DFT results

At the DFT (PBEsol) level, LaCu2 [P6/mmm, #191] (pressure: 10 GPa) shows an average DOS within approximately ±0.2 eV of the Fermi level of 0.622 states/eV per atom, a Fermi-surface average of vF of 5.143 10⁵ m/s, a direction-averaged Drude plasma frequency of 5.413 eV, an ab-plane unscreened plasma frequency of 5.713 eV, an intraband plasma frequency ωp (E ∥ c) of 4.756 eV and a direction-averaged resistivity scaling figure of merit (ρ0λ) of 10.17 10⁻¹⁶ Ω m². According to r2SCAN+rVV10, Rb2CuIrF6 [Fm-3m, #225] has a theoretical density of 6.20 g cm⁻³, a formation energy with respect to competing phases of 155 meV atom⁻¹ and a cohesive energy of 4.04 eV per atom. According to PBEsol+DMFT at 600 K with no U on the anions, SrVHO2 [P4/mmm] (double counting: following, kelvin: 600) has a magnetic-ion contribution to the states at the poorer edge of the DMFT gap (0 if there is no gap or a wide band sets it) of 0.0 %. Measurements on SnWO4 (Pnna) find a volume of 13.65 Å³/atom (diffraction). According to HSE06 hybrid DFT, SnWO4 [Cc] has an atomic volume of 13.9 Å3/atom. In experiments on ScAu (Pm-3m), the volume is 19.14 Å³/atom (diffraction). According to DFT-LDA, B2 ScAu has an atomic volume of 18.3 Å3/atom. According to r2SCAN meta-GGA, Ti2CoGa8 [P4/mmm, #123] has a bulk elastic modulus of 115 GPa. According to DFT (PBEsol), ordered In0.75Al0.25P [P-4m2, #115] (remark: doubtful) has an εs of 13.3. According to r2SCAN meta-GGA, SrGeOS2 [P2_12_12_1, #19] has a magnetic moment of 0.00 μB per atom. At the PBEsol level, Si: silicon with 1 O and 2 H added, and 1 Si removed, structure c5d6b1 shows an energy relative to the initial configuration of -1.26 eV. Measurements on Sr3V2O8 (R-3m) find an optical gap of 3.85 eV (rhombohedral, fundamental absorption boundary, optical absorption). At the HSE06 hybrid DFT level, palmierite-type strontium orthovanadate shows a theoretical min. direct gap of 5.47 eV. At the r2SCAN+rVV10 level, Pt2BeI [P4/nmm] shows an atomic volume of 18.7 Å3/atom. At the r2SCAN meta-GGA level, RaPr2W2O10 [Ccce, #68] shows a theoretical density of 7.34 g cm⁻³ and a formation energy with respect to competing phases of 53 meV atom⁻¹. At the DFT (PBEsol) level, wurtzite magnesium telluride [P6_3mc, #186] (+3% axial strain along [1-100] at fixed cross-section) shows an electron effective mass m* of 0.16 m_0. According to r2SCAN meta-GGA, TiMoGe [P3m1, #156] has a min. optical phonon freq. at Γ (imag. as negative) of 138.3 cm⁻¹. At the HSE06 hybrid DFT level, Nd3CuSnS7 [P63] (remark: 4f levels left out) shows a theoretical min. direct gap of 2.75 eV. At the PBEsol+U+V (U and V by linear response) level, cobaltic oxide (Co2O3) [C2/m, #12] (element: Co) shows a PBEsol+U+V max. site moment of 2.70 μ_B.